Simulation summary

Ni2NbTi2 (P4/mbm, tetragonal) was studied in r2SCAN, where its lightness (L*) equals 80, its a* equals 2, its CIELAB yellow-blue coordinate b* equals 1 and its C*ab equals 2.
Within r2SCAN, TiRuZn (I4mm) is found to have a mean atoms-in-molecules (AIM) charge on Ti of 1.39 e, a mean atoms-in-molecules (AIM) charge on Ru of -1.20 e and a mean atoms-in-molecules (AIM) charge on Zn of -0.20 e.
Within r²SCAN with HSE06 band edges, an O-for-P substitution in AlZnPSe (R3m, rhombohedral) is found to have an ε(+1/-1) − Ev of 1.79 eV and an Ec − ε(+1/-1) of 1.12 eV.
Within PBEsol+DMFT, the GaCoGe (100) surface (P4/nmm, tetragonal) (3.9-Å-thick slab) is found to have a computed band gap of 0.00 eV.
Within r²SCAN+rVV10, Tl5Se2I (I4/mcm) is found to have an I 5p-band center vs. VBM (occupied states) of -2.81 eV.
Within r²SCAN+SOC, InZnON (Pmc2_1, orthorhombic) (remark: The undoped crystal's own electrons and holes change the coefficient by 10 μV/K or more up to 10¹⁸ per cm³ at 300 K, up to 10¹⁹ at 600 K and up to 10²⁰ at 900 K, and the second set's often at heavier doping and lower temperature too. Those values, of which some even have their sign reversed, hang on the gap, and on giving electrons and holes the same relaxation time. r2SCAN usually makes a gap too narrow. HSE06 gives these bands a gap of 1.10 eV) is found to have an intrinsic Seebeck coefficient at room temperature of -219 μV/K, an intrinsic Seebeck coefficient at 600 K of -114 μV/K and an intrinsic Seebeck coefficient at 900 K of -88 μV/K.
Np2CeBa3O9 (P-3m1, trigonal) was studied in r2SCAN, where its E_hull equals 40 meV per atom, its E_coh per atom equals 6.35 eV per atom, its volumetric mass density equals 7.42 g/cc and its formation energy with SOC equals -3.379 eV per atom.
A N-for-O substitution in Mg6GeO8 (Fm-3m, cubic) (Wyckoff site 24e at 0.23, 0, 0, growth conditions giving the lowest defect formation energy) was studied in r²SCAN with HSE06 band edges, where its energy of formation for net charge +3 with the electron chemical potential at the VBM equals 1.84 eV, its energy of formation for net charge +2 with the electron chemical potential at the VBM equals 1.70 eV, its energy of formation for net charge +1 with the electron chemical potential at the VBM equals 2.23 eV, its energy of formation for net charge 0 with the electron chemical potential at the VBM equals 3.68 eV and its energy of formation for net charge -1 with the electron chemical potential at the VBM equals 6.39 eV.
Within r²SCAN+rVV10, a MAX-phase Ti2AlN (10-10)/tetragonal GeO2 (100) stack (remark: this method failed a lab check: work of separation) is found to have an ideal work of separation (W_sep) of 2.69 J/m².
Ga2Pt4ZrMg (Amm2, orthorhombic) was studied in r2SCAN, where its average volume per atom equals 16.5 Å³/atom.
Ge on Ga's site next to P on N's site in wurtzite GaN (P63mc) was studied in HSE06, where its net spin moment at charge +1 equals 0 μ_B.
Within HSE06+SOC, holes in CaGeO3 wollastonite (P-1) (remark: The holes are so heavy that they may hop rather than move in bands, which the calculation assumes) is found to have a thermoelectric power at room temperature and a carrier density of 1e+18 cm⁻³ of 729 μV/K, a thermoelectric power at room temperature and a carrier density of 1e+19 cm⁻³ of 531 μV/K, a thermoelectric power at room temperature and a carrier density of 1e+20 cm⁻³ of 332 μV/K and a thermoelectric power at room temperature and a carrier density of 1e+21 cm⁻³ of 132 μV/K.
Within HSE06, Ag on Ga's site in chalcopyrite AgGaS2 (I-42d) (remark: further charges may be stable) is found to have an ε(0/-1) − Ev of 0.64 eV, an Ec − ε(0/-1) of 1.61 eV, an ε(-1/-2) − Ev of 1.20 eV and an Ec − ε(-1/-2) of 1.05 eV.
Within HSE06, scandium oxyorthosilicate (C2/c, monoclinic) is found to have a magnetization M of 0.00 μB/atom.
Ag2PdCa3 (P4/mmm, tetragonal) was studied in HSE06, where its average volume per atom equals 24.8 Å³/atom.
Within PET-OMat-S (machine-learned potential), Zn2Ge2SbP3 (C2) is found to have a bulk modulus K of 63 GPa.
Ti2IrB2 (P4/mbm) was studied in r2SCAN, where its 450 nm reflectance equals 45 %, its 550 nm reflectance equals 51 %, its 633 nm reflectance equals 59 % and its 650 nm reflectance equals 59 %.
RhTi3C (Cmcm, orthorhombic) was studied in r2SCAN, where its unscreened Drude plasma energy equals 2.77 eV, its smallest eigenvalue of the unscreened plasma frequency tensor equals 2.40 eV, its ħω of the lowest plasmon equals 11.34 eV, its plasmonic quality factor −ε1/ε2 at 633 nm equals 0.03, its solar absorptivity of the opaque material equals 43 % and its luminous transmittance of a 10 nm thick film equals 24 %.
Ga4AgCu (P4/mmm, tetragonal) was studied in r2SCAN, where its EFG Vzz (Ga) equals -2.85 ×10²¹ V/m², its asymmetry parameter η of the Ga EFG tensor equals 0.90, its Ga NQCC (absolute value) equals 11.8 MHz and its maximum gallium nuclear quadrupole resonance (NQR) frequency equals 6.63 MHz.
Within r²SCAN+rVV10, InNa3K2Cl6 (C2/m, monoclinic) is found to have an average volume per atom of 25.9 Å³/atom.
Sn2Ru2LaY (P4mm, tetragonal) (in the CaLaRu2Sn2 lattice) was studied in r2SCAN, where its average distance from each atom to its closest neighbor equals 2.822 angstrom and its mean bond length between the Y site and its 10 nearest neighbours equals 3.192 angstrom.
Cu3NiCa2 (P6_3/mmc, hexagonal) was studied in r2SCAN, where its shortest Cu–Cu distance equals 2.51 angstrom, its first-neighbor distance r(Ni–Cu) equals 2.59 angstrom and its first-neighbor distance r(Ca–Ni) equals 3.03 angstrom.
Zr2Rh3Si (R-3m) was studied in r2SCAN, where its imaginary part of the dielectric constant due to interband transitions at 0.5 eV equals 50, its imaginary part of the dielectric constant due to interband transitions at 0.75 eV equals 39, its imaginary part of the dielectric constant due to interband transitions at 1 eV equals 42, its imaginary part of the dielectric constant due to interband transitions at 1.25 eV equals 37, its imaginary part of the dielectric constant due to interband transitions at 1.5 eV equals 34 and its imaginary part of the dielectric constant due to interband transitions at 2 eV equals 29.
Within r2SCAN, Hf2ScSi2 (P4/mbm, tetragonal) is found to have an average Bader volume of Sc of 11.7 Å^3, an average Bader volume of Hf of 17.2 Å^3 and an average Bader volume of Si of 22.5 Å^3.
Within r2SCAN, the (102) surface of CdSiN2 (I-42d) (ending in N over Cd2Si2N2) is found to have an offset of occupied surface levels above the VB edge of 0.66 eV, an E_CBM − ESS (lowest unoccupied surface state) of 0.15 eV and an isotropic surface stress f (tensile positive) of -0.5 N/m.
Within an estimate of Ce³⁺'s light (r²SCAN+U ΔSCF and a learned potential's force constants), suolunite (Ca2Si2O5(OH)2·H2O) (Fdd2, orthorhombic) is found to have a Ce(III) luminescence Stokes shift (est.) of 0.43 eV and an estimated spectral width of each of the two luminescence bands of trivalent cerium at room temperature of 271 meV.
Within r²SCAN+D3(BJ), SnNbHf2S8 (P2/m, monoclinic) is found to have a lattice parameter a of 5.875 angstrom, a lattice constant b of 3.559 angstrom and a cell parameter along the c axis of 12.52 angstrom.
In experiments on MnRh2Ge (Fm-3m), the saturation moment per atom is 1.07 μB (L2_1). Within r2SCAN, full-Heusler MnRh2Ge is found to have a magnetization M of 1.25 μB/atom.
ordered NaGaTe0.5Se1.5 (C2, monoclinic) was studied in HSE06, where its computed minimum direct band gap equals 2.69 eV, its computed E_gap with SO coupling equals 2.60 eV and its computed direct gap Eg,dir with spin-orbit coupling included equals 2.60 eV.
ScCu3S3 (R-3, rhombohedral) was studied in r2SCAN, where its Sc NQCC (absolute value) equals 3.61 MHz, its maximum scandium nuclear quadrupole resonance (NQR) frequency equals 0.774 MHz, its EFG Vzz (S) equals 1.31 ×10²¹ V/m², its asymmetry parameter η of the S EFG tensor equals 0.39, its S NQCC (absolute value) equals 2.19 MHz and its maximum sulfur nuclear quadrupole resonance (NQR) frequency equals 1.12 MHz.
Zr2ON2 (P1, triclinic) was studied in r2SCAN, where its elastic stiffness C45 equals 8.9 GPa, its elastic stiffness C46 equals 0.4 GPa and its elastic stiffness C56 equals 0.4 GPa.
MgMnGe2O6 (C2/c) (at 600 K) was studied in r²SCAN+U, where its phonon frequency below which 50% of the heat is carried equals 67 cm^-1 and its phonon frequency below which 90% of the heat is carried equals 214 cm^-1.